DFT results

TiZn$_2$Al$_5$ [C2/m, No. 12], (010) biaxial strain, ε = -2% by PBEsol+DMFT -> electronic specific-heat coefficient γ 6.608 mJ/(mol K²)
CdV$_2$Se$_4$ [C2/m, No. 12] by PBEsol+DMFT -> electronic specific-heat coefficient γ 24.878 mJ/(mol K²)
CaYCo$_2$Al [Imm2, No. 44] by PBEsol+DMFT -> electronic specific-heat coefficient γ 13.785 mJ/(mol K²)
NbCo$_4$Al$_3$ [I4/mmm, No. 139], (001) biaxial strain, ε = +1% by PBEsol+DMFT -> electronic specific-heat coefficient γ 37.872 mJ/(mol K²)
Ti$_2$Pt$_2$In(100) surface [P4/mbm, No. 127], film 3.7 angstroms in thickness by PBEsol+DMFT -> electronic specific-heat coefficient γ 29.245 mJ/(mol K²)
Co$_5$Ru$_4$ [I4/mmm, No. 139] by PBEsol+DMFT -> electronic specific-heat coefficient γ 56.745 mJ/(mol K²)
VW$_3$ [Immm, No. 71] by PBEsol+DMFT -> electronic specific-heat coefficient γ 4.112 mJ/(mol K²)
WNb3S4Se2Te2 [P3m1] by PBEsol+DMFT -> electronic specific-heat coefficient γ 37.37 mJ/(mol K²)
MgNi$_6$As$_3$P [P-6m2, No. 187] by PBEsol+DMFT -> electronic specific-heat coefficient γ 16.20 mJ/(mol K²)
FeCoNi$_3$ [R3m, No. 160], at 16 gigapascals by PBEsol+DMFT -> electronic specific-heat coefficient γ 67.30 mJ/(mol K²)
Ni3Sn [P63/mmc] by PBEsol+DMFT -> electronic specific-heat coefficient γ 6.992 mJ/(mol K²); vs measured: Sommerfeld coefficient = 9 mJ/(mol K²) (from the heat capacity, on a polycrystal)
FeCoSi$_2$ [P4/mmm, No. 123] by PBEsol+DMFT -> electronic specific-heat coefficient γ 13.904 mJ/(mol K²)
NiAu$_2$, (001)-oriented film, ~13 Å thick, outermost Au replaced by Cu by PBEsol+DMFT -> electronic specific-heat coefficient γ 10.740 mJ/(mol K²)
VW$_3$Rh$_8$ [C2/m, No. 12] by PBEsol+DMFT -> electronic specific-heat coefficient γ 21.92 mJ/(mol K²)
VCu$_2$Ge [I4/mmm, No. 139] by PBEsol+DMFT -> electronic specific-heat coefficient γ 14.668 mJ/(mol K²)
beta′-TiCu$_4$ by PBEsol+DMFT -> electronic specific-heat coefficient γ 7.045 mJ/(mol K²)